Computed values

Task: estimate the DFT-PBEsol result for GaAl6N7 (R3m, No. 160) ((0001) biaxial strain, ε = +3%).
Answer: directionally averaged hole effective mass (harmonic mean) 0.702 mₑ, strain energy per atom 26.90 meV/atom and mean in-plane normal stress in the tension-positive convention 13.00 GPa

Q: What does DFT-PBE give for NaGd2AsS2 (P-3m1)?
A: The volume per atom is 24.3 Å3/atom.

Q: What does DFT-PBEsol give for Li2O (Fm-3m) (+2.4% biaxial strain in the (111) plane) (remark: without LO-TO splitting)?
A: The maximum zone-center phonon frequency (no LO-TO splitting) is 526 cm^-1.
Experimentally, unstrained Li2O (antifluorite, Fm-3m) has a highest zone-centre phonon of 520 cm⁻¹ (powder, Raman spectroscopy).

Q: What does DFT-r2SCAN give for B2 CoBe?
A: The site magnetic moment (max.) is 0.51 μ_B, the saturation magnetization is 0.31 T and the absolute value of the spin polarization at E_F is 64 %.

Task: estimate the r²SCAN+rVV10 result for CsAuS3 (C2/c, No. 15).
Answer: density 4.86 g/cm^3, ΔE vs. competing phases 50 meV/atom and cohesive energy of the solid 3.29 eV per atom

Q: What does r²SCAN+U, with Eu²⁺ and U = 5 eV give for EuZnAsF (P4/nmm, No. 129)?
A: The r2SCAN+U band gap including 4f electrons is 0.93 eV.

Q: What does DFT-r2SCAN give for YSeH (P-6m2) (+0.8% uniaxial strain along [11-20])?
A: The strain energy per atom is 0.498 meV/atom and the axial stress under uniaxial loading (tensile positive) is 1.264 GPa.

Task: estimate the DFT-r2SCAN result for K2Zn(CO3)2 (C2/m, No. 12).
Answer: modulus of elasticity in shear 16 GPa and E 44 GPa

Q: What does DFT-PBEsol give for cubic diamond (C) (at 3 GPa)?
A: The lattice parameter along the a axis is 3.549 angstrom, the density is 3.570 g/cm^3, the nearest-neighbor distance averaged over all atoms is 1.537 angstrom, the min. C–1NN distance is 1.537 angstrom, the maximum distance from C to its first-shell neighbors is 1.537 angstrom and the ΔV/V is -0.655 %.
When C (diamond, Fd-3m) at ambient pressure is measured, a = 3.56 Å and the density is 3.52 g/cm³ (CVD).

Q: What does HSE06@PBE give for MgZnSe2 (P3m1, No. 156) (+2% (0001) biaxial strain, out-of-plane dimension fixed)?
A: The calculated direct band gap is 2.448 eV.

Q: What does PBE+D3(BJ) give for a sheet of γ-GaSe (4L)?
A: The cleavage energy E_cl is 0.31 J/m².

Q: What does MACE-MPA-0 (machine-learned potential) give for TiCuAl (I4mm)?
A: The arithmetic mean of the Voigt and Reuss shear moduli is 65.80 GPa, the Hill-averaged Young's modulus is 168.6 GPa, the elastic stiffness constant C11 is 178.0 GPa, the elastic stiffness constant C12 is 96.26 GPa, the elastic stiffness constant C13 is 102.8 GPa and the elastic stiffness constant C33 is 199.6 GPa.